First-principles data

Calculations on ordered W0.2Mo0.8 [C2/m] with r2SCAN yield a net magnetic moment of 0.00 μB/atom.

With HSE06+D3(BJ), we obtain for CuS2C2O6F6 [P-1] (-1.5% [010] uniaxial strain) a net magnetic moment of 0.06 μB/atom.

With r2SCAN, we obtain for PaPuO4 [R-3m] a net magnetic moment of 0.00 μB/atom.

Calculations on TaVO4 [I41md] with r2SCAN yield a net magnetic moment of 0.33 μB/atom.

Calculations on cubic RbMnF3 with HSE06+D3 (remark: in its own antiferromagnetic order) yield a net magnetic moment of 0.00 μB/atom.

Calculations on Nd2Ir2O7 [R-3] with r2SCAN (remark: 4f moments left out) yield a net magnetic moment of 0.00 μB/atom.

With LDA (VWN), we obtain for Fe2In3 [P-3m1] a net magnetic moment of 0.85 μB/atom.

Calculations on Y2Co3RuSi4 [P-4m2] with r2SCAN yield a net magnetic moment of 0.08 μB/atom.

Calculations on EuPtGe3 [I4mm] (applied [100]–[001] shear of +1.5%) with r2SCAN yield a net magnetic moment of 1.36 μB/atom. When unstrained EuPtGe3 (BaNiSn3-type tetragonal, I4mm) is measured, the saturation moment per atom is 1.3 μB (single crystal, in a saturating field, 1.85 K, magnetisation).

Calculations on NiB2O4 [C2/c] (moments aligned ↑↑↓↓) with WC yield a net magnetic moment of 0.00 μB/atom.

Calculations on Sr2BiCrO6 [C2/m] with r2SCAN+U yield a net magnetic moment of 0.30 μB/atom.

Calculations on CuBe2O2F [R-3m] with r2SCAN+U yield a net magnetic moment of 0.00 μB/atom.

With r2SCAN, we obtain for FePd4Ni4 [I4/mmm] ((110)-plane biaxial strain: +3%) a net magnetic moment of 0.84 μB/atom.

With r2SCAN+U+rVV10, we obtain for ordered TiI0.5Br1.5 [Pmn21] a net magnetic moment of 0.00 μB/atom.

Calculations on Y2RuCo3 [R-3m] (fixed Sc2RuCo3 cell) with WC yield a net magnetic moment of 0.26 μB/atom.

With r2SCAN, we obtain for RuIrSb5Te [C2/m] a net magnetic moment of 0.00 μB/atom.

With r2SCAN, we obtain for Ag3HfBr2F6 [C2/m] a net magnetic moment of 0.08 μB/atom.

Calculations on Al4GeAs2Se [P-42m] with r2SCAN yield a net magnetic moment of 0.00 μB/atom.

With r2SCAN+rVV10, we obtain for Na4Pu3HfTe8 [R-3m] a net magnetic moment of 1.00 μB/atom.

With WC, we obtain for Mn2RuAuSb2 [P-4m2] a net magnetic moment of 1.18 μB/atom.

Calculations on Ta3W2 [I4/mmm] with r2SCAN+rVV10 yield a net magnetic moment of 0.00 μB/atom.

Calculations on Li4Sr3CaGa3AlN8 [Pm] with r2SCAN yield a net magnetic moment of 0.00 μB/atom.

With LDA, we obtain for NaMoCl6 [R-3] a net magnetic moment of 0.13 μB/atom.

With r2SCAN, we obtain for FeIr [I41/amd] a net magnetic moment of 0.00 μB/atom.